laitakarite (Bi4Se3) [R-3m] was studied in r2SCAN+rVV10, where its Bi 6s projected DOS at the Fermi level (states/eV per Bi atom) equals 0.001, its Bi 6p projected DOS at the Fermi level (states/eV per Bi atom) equals 0.068 and its Se 4p projected DOS at the Fermi level (states/eV per Se atom) equals 0.007.

Within r2SCAN meta-GGA, YIr2Ge2 [P4/nmm] is found to have an average volume per atom of 17.7 Å^3/atom.

C₈H₁₈S₂Te [C2/c] was studied in HSE06 hybrid DFT, where its computed band gap equals 3.67 eV.

pseudolyonsite (V₂Cu₃O₈) was studied in r2SCAN meta-GGA, where its magnetic moment per atom equals 0.00 μ_B/atom.

Pt₂Nb [Fd3̄m] (on the lattice of NbCo2) was studied in r2SCAN meta-GGA, where its softest optical mode frequency at q = 0 (negative if unstable) equals -96.97 cm⁻¹.

Within r2SCAN with HSE06 band edges, a vanadium antisite on the copper site in ilmenite-type VCuO₃ [R3̄] (remark: further charges may be stable) is found to have a number of unpaired electrons in the +4 charge state of 0.00, a number of unpaired electrons in the +2 charge state of 2, a number of unpaired electrons in the +1 charge state of 3 and a number of unpaired electrons in the 0 charge state of 4.

Within r2SCAN+rVV10, Cs3AuO [P63/mmc] is found to have a rigidity modulus of 4.9 GPa, a Young modulus of 13.2 GPa, a Poisson's ratio ν of 0.35, a mass density of 5.71 g/cm³, a bulk modulus −V(∂P/∂V) of 14.4 GPa and a universal anisotropic index of 7.7.

Within GGA-PBEsol, the (100) surface of FeCo3Pd3 [Imm2] (5.3 Å film) is found to have a computed band gap of 0.00 eV.

Cr₃InMn₂Se₈ [R3̄m] (at 300 K) was studied in r2SCAN meta-GGA, where its κph ∥ a equals 6.7 W/mK, its LTC along the b-axis equals 6.7 W/mK and its c-axis phonon thermal conductivity kph equals 6.7 W/mK.

Within r2SCAN meta-GGA, AlTa₂Zr [P4mm] is found to have a Ta–Ta nearest-neighbor distance of 2.82 Å, a shortest Ta–Al distance of 2.84 Å and a shortest Zr–Ta distance of 2.96 Å.

Within r2SCAN meta-GGA, Ga₂Pd₄LaCa [P6̄m2] is found to have a DOS at EF of 0.47 per eV per atom.

Within r2SCAN meta-GGA, Ga₂Cd₂O₅ [R3m] is found to have a formation energy per atom of -1.56 eV atom⁻¹.

Within HSE06 hybrid DFT, C₁₅H₂₀Cl₂SiZr [P1̄] is found to have a computed band gap of 3.84 eV.

LuY2Fe9 [R-3m] was studied in GGA-PBEsol, where its density of electronic states g(E) within roughly 0.4 eV on either side of the Fermi level equals 1.051 states/eV per atom, its near-EF spin polarization equals -11.72 % and its max. atomic spin moment ms equals 1.873 Bohr magnetons.

Within r2SCAN+rVV10, CrBrF6 [P21] is found to have a shortest Br–F distance of 1.77 Å and a shortest Cr–F distance of 1.89 Å.

SrMg30CrO32 [P4/mmm] was studied in HSE06 hybrid DFT, where its largest sphere-integrated Cr moment magnitude equals 3.03 Bohr magnetons.

Within r2SCAN meta-GGA, RhRuMnZr [F4̄3m] is found to have an ε″ (interband, 0.5 eV) of 50, an ε″ (interband, 0.75 eV) of 58, an ε″ (interband, 1 eV) of 30, an ε″ (interband, 1.25 eV) of 35, an ε″ (interband, 1.5 eV) of 32 and an ε″ (interband, 2 eV) of 24.

Within r2SCAN meta-GGA, CoTmC [P4₂/mmc] is found to have an elastic tensor component C11 of 362 GPa, an elastic tensor component C12 of 46.0 GPa, an elastic tensor component C13 of 73.2 GPa, an elastic tensor component C33 of 217 GPa, an elastic tensor component C44 of 53.4 GPa and an elastic tensor component C66 of 40.2 GPa.

InPt₂Si₂ [C2/m] was studied in r2SCAN meta-GGA, where its Drude plasma frequency equals 4.90 eV, its Fermi-surface rms average of vF equals 8.41 ×10⁵ m/s, its ρ0λ product equals 17.7 ×10⁻¹⁶ Ω m², its lowest plasma frequency ωp equals 4.46 eV, its ħω_p (max) equals 5.36 eV and its product of bulk resistivity and mean free path (ρ0λ) along the optimal axis equals 14.9 ×10⁻¹⁶ Ω m².

Within r2SCAN meta-GGA, Zn₂Zr₂Y [Cmcm] is found to have an ε″ (interband, 3 eV) of 15 and an ε″ (interband, 5 eV) of 6.5.

ordered In₁.₅Ga₀.₅S₃ [R3] was studied in HSE06 hybrid DFT, where its average volume per atom equals 21.1 Å^3/atom.

Within r2SCAN+rVV10, Bi(NO3)3 [P21/c] is found to have a convex hull distance ΔE_hull of 0.0 meV/atom, a crystal binding energy relative to isolated atoms of 3.82 eV atom⁻¹, a mass density of 3.93 g/cm³ and a heat of formation with spin-orbit effects included of -0.500 eV atom⁻¹.

Within r2SCAN meta-GGA, In₂Ba₂O₅ [P4/mmm] is found to have an average volume per atom of 16.5 Å^3/atom. As measured, In2Ba2O5 (Ima2) has a volume of 16.97 Å³/atom (diffraction).

Au₂Pd₃Y [Cmmm] was studied in r2SCAN meta-GGA, where its volume-normalized absorption cross section of a small nanosphere in water (400–700 nm) equals 15 μm²/μm³ and its volume-normalized absorption cross section of a small nanosphere in water (700–1350 nm) equals 6.7 μm²/μm³.

In14GaBi [P4/mmm] was studied in r2SCAN meta-GGA, where its resistivity × MFP, worst axis equals 11.5 ×10⁻¹⁶ Ω m².

Within r2SCAN meta-GGA, CuBiF₅ [C2/c] (remark: has imaginary modes; without LO-TO splitting) is found to have a top zone-centre optical mode of 562 cm⁻¹.

Within GGA-PBEsol, HfCuGa [P-62m] (remark: without LO-TO splitting) is found to have a top zone-centre optical mode of 240 cm⁻¹.

Within r2SCAN meta-GGA, VS [P6₃/mmc] is found to have a dominant Raman mode frequency of 289 cm⁻¹.

Within r2SCAN meta-GGA, BiYTeO₆ [P3̄1c] is found to have a convex hull distance ΔE_hull of 94 meV/atom, a crystal binding energy relative to isolated atoms of 4.79 eV atom⁻¹, a mass density of 6.74 g/cm³ and a heat of formation with spin-orbit effects included of -1.864 eV atom⁻¹.

Within HSE06+SOC, holes in the valence band of cuprite Cu₂O is found to have a Seebeck coefficient at 900 K and a carrier concentration of 1e+18 cm⁻³ of 790 μV K⁻¹, a Seebeck coefficient at 900 K and a carrier concentration of 1e+19 cm⁻³ of 593 μV K⁻¹, a Seebeck coefficient at 900 K and a carrier concentration of 1e+20 cm⁻³ of 400 μV K⁻¹ and a Seebeck coefficient at 900 K and a carrier concentration of 1e+21 cm⁻³ of 229 μV K⁻¹.

Yttrium replacing tin (Y_Sn) in SnCa₂O₄ [Pbam] (1 in 4) was studied in r2SCAN meta-GGA, where its a-axis length equals 5.768 Å, its b equals 9.705 Å, its lattice parameter c equals 3.318 Å, its average bond length at the dopant site (6 nearest neighbors) equals 2.242 Å and its relative change in volume per atom equals 1.912 %.

CdMoTeO6 [P-421m] was studied in HSE06 hybrid DFT, where its computed band gap equals 4.53 eV. In the lab, it shows a band gap of 3.59 eV (tetragonal).